Calculated properties

[r2SCAN+U] CuFeInO4 (Cm): bulk modulus B = 166 GPa
[hybrid DFT (HSE06)] TiNb (No. 65) (remark: doubtful: it includes the strain energy of another functional's geometry): heat of formation = 0.18 eV per atom
[DFT (r2SCAN)] L12 La3In, (221) surface: γ_surf = 0.87 J/m2
[DFT (r2SCAN)] Hf4MnRh3 (No. 123): modulus of elasticity in shear = 63.4 GPa, Young's modulus of elasticity = 171 GPa, Poisson's ratio (μ) = 0.35, density = 13.3 g cm⁻³, bulk modulus = 187 GPa, universal anisotropy index A^U = 0.18
[PBEsol+DMFT at 600 K, paramagnetic] Zn3MnFe8O16 (No. 115): maximum instantaneous local moment along a single axis (DMFT) = 4.80 μB, largest long-lived local moment along one axis in paramagnetic DMFT = 4.78 μB, PM-phase electronic gap within DMFT = 4.26 eV
[r2SCAN+rVV10] K2PmBiSe4 (No. 10): heat of formation = -1.49 eV per atom
[r2SCAN+U] NiFe3V2(PO4)6 (P1): heat of formation = -2.22 eV per atom
[r2SCAN+rVV10 with HSE06 band edges] monolayer PtTeS stacked on monolayer molybdenum disulfide: conduction band offset of PtTeS with respect to MoS2 = -1.07 eV
[r2SCAN+U] WO(BO3) (No. 12): density = 6.04 g cm⁻³, energy relative to competing phases = 72 meV/atom
[DFT (r2SCAN)] ScPdSb (No. 186): theoretical E_gap = 0.00 eV; vs observed: ScPdSb (F-43m): band gap = 0.23 eV
[r2SCAN+rVV10] Zn3GeP2Se2 (No. 122): heat of formation = -0.54 eV per atom
[WC] Rh4CuZnGa2 (No. 123): N(E) within ~0.2 eV of EF = 0.622 states/eV per atom
[hybrid DFT (HSE06)] K2CdO2 (Pbcn), Cl on O's site: charge-state transition level (+/0) referenced to the VBM = 2.67 eV, charge-state transition level (+/0) under the CBM = 0.06 eV
[DFT (r2SCAN)] CuHf4S8 (No. 216): L* = 65, CIE 1976 a* coordinate = -11, b* (CIELAB color) = 4, C* (CIELAB color) = 12
[r2SCAN+rVV10] AcHICl (No. 160), temperature: 300 K: lattice contribution to the thermal conductivity along a within one grain of size 100 nm = 3.8 W/m-K, intragrain lattice thermal conductivity along b for a grain size of 100 nm = 3.8 W/m-K, c-axis κph within one 100 nm crystallite = 0.45 W/m-K
[DFT (r2SCAN)] BaYSi2 (No. 63): bulk modulus B = 51 GPa
[r2SCAN+rVV10] C12H6N2O4Pb (No. 31): electron mass parallel to the a-axis = 1.2 m_e, effective electron mass in the b direction = 2.4 m_e, electron effective mass along c = 3.5 m_e
[DFT (r2SCAN)] Pd2PtAgAu4 (No. 123): DOS at the Fermi level (SOC included) = 0.41 per eV per atom
[DFT (r2SCAN)] CuRh2Te4 (Fd-3m): C11 = 124 GPa, C12 = 60.8 GPa, C44 = 22.0 GPa
[a dielectric-dependent hybrid+SOC] junction between β-Al0.25In0.5Ga1.25O3 and β-AlIn0.25Ga0.75O3 on β-Al0.25In0.25Ga1.5O3(−201) (remark: this method failed a lab check: barrier for holes): valence band offset of β-Al0.25In0.5Ga1.25O3 with respect to β-AlIn0.25Ga0.75O3 = 0.371 eV
[rMGGAC] ZrTaSe4 (C2/m): theoretical E_gap = 0.00 eV
[DFT (r2SCAN)] ScPdAu4 (No. 12): Sc 3d electron count per atom (filled states) = 1.8, occupied Sc 3d band centre relative to EF = -3.04 eV, Pd 4d electron count per atom (filled states) = 9.4, occupied Pd 4d band centre relative to EF = -2.66 eV, Au 5d electron count per atom (filled states) = 9.7, occupied Au 5d band centre relative to EF = -4.73 eV
[r2SCAN+rVV10] Ag2CdSnTe4 (No. 121), (110) surface, terminated by Ag2Te2 over CdSnTe2: workfunction = 5.55 eV
[DFT (r2SCAN)] Ca2Ag3Al (No. 194): ħω_p = 3.63 eV, rms electron group velocity at EF = 5.07 ×10⁵ m/s, electrical resistivity times electron MFP = 22.1 ×10⁻¹⁶ Ω m², minimum plasma energy ħω_p = 3.23 eV, largest principal plasma frequency = 4.33 eV, ρ0λ along the best axis = 16.4 ×10⁻¹⁶ Ω m²